DFT results

crystal	space group	case	measured	theory	mean atomic volume [Å3/atom]
Pd4Mg3Al	P4/mmm	P4/mmm ordered phase, 50% dissimilar pairs	-	GGA-PBEsol	15.1
SrCa5Pt3Li3	Cm	-	-	PET-OMat-S (machine-learned potential)	28.5
RbK2InCl4	P2/m	under biaxial strain of -1.5% in the (001) plane	-	PET-OMat-S (machine-learned potential)	33.6
Ge2TeSe	Pmc21	-	-	r2SCAN+rVV10	26.1
AcBiCd2O6	R3	-	-	r²SCAN	15.2
IrPtZn6	Pmm2	-	-	r²SCAN	13.9
Sc3AuZn	Cmcm	-	-	r²SCAN	20.1
Ti5Al2Sn	Fmmm	-	-	r²SCAN	17.5
CuBa2Fe2N3	C2/c	-	-	GGA-PBEsol	16.1
Rb2Al2O(AsO4)2	P-1	-	-	r²SCAN	16.4
CuHf2Sb3	P-4m2	-	volume 22.03 Å³/atom (diffraction)	vdW-DF-cx	21.6
NbMoCu	P4/nmm	-	-	TM	15.1
Li2RuNbO6	R-3	-	-	r²SCAN	10.8
Zn2SeS	P4/nmm	2:2 superlattice	-	PET-OMAD-S (machine-learned potential)	17.1
KNaMg2H6	R32	-	-	r²SCAN	12.0
SnHgS2	R3m	-	-	PBE0	26.7
CdSr2O3	C2/c	-	-	r²SCAN	15.7
Mn2Fe2Ni3	R3m	at 5 GPa	-	MEAM (force field)	11.3
Pu2AsI2	P-3m1	-	-	r2SCAN+rVV10	33.4
indium trifluoride (InF3)	R-3c	-	volume 15.19 Å³/atom (diffraction)	r²SCAN	14.8
K2Y2TeS6	C2/m	-	-	r2SCAN+rVV10	27.3
MgZnS2	P-4m2	-	-	r²SCAN	21.1
MgV5Ru6	Immm	-	-	r²SCAN	13.5
Y2In3Sn	Pmm2	-	-	r²SCAN	25.5
Au2Zn8Ga	C2/m	-	-	r²SCAN	15.3
Am2O2Br	C2/m	-	-	r²SCAN	21.0
Ca2Au2Hg3	Cmmm	-	-	r²SCAN	24.3
LiBi2NbO6	R3	-	-	BEEF-vdW	14.3
FePdAu2	P4/mmm	-	-	r²SCAN	15.6
RhSn4	P3121	at 1 GPa	-	r²SCAN	23.1
La5Zn2Al	I4/mcm	-	-	r²SCAN	29.7
Zr4GeC2S	P-6m2	-	-	PET-OMat-S (machine-learned potential)	16.1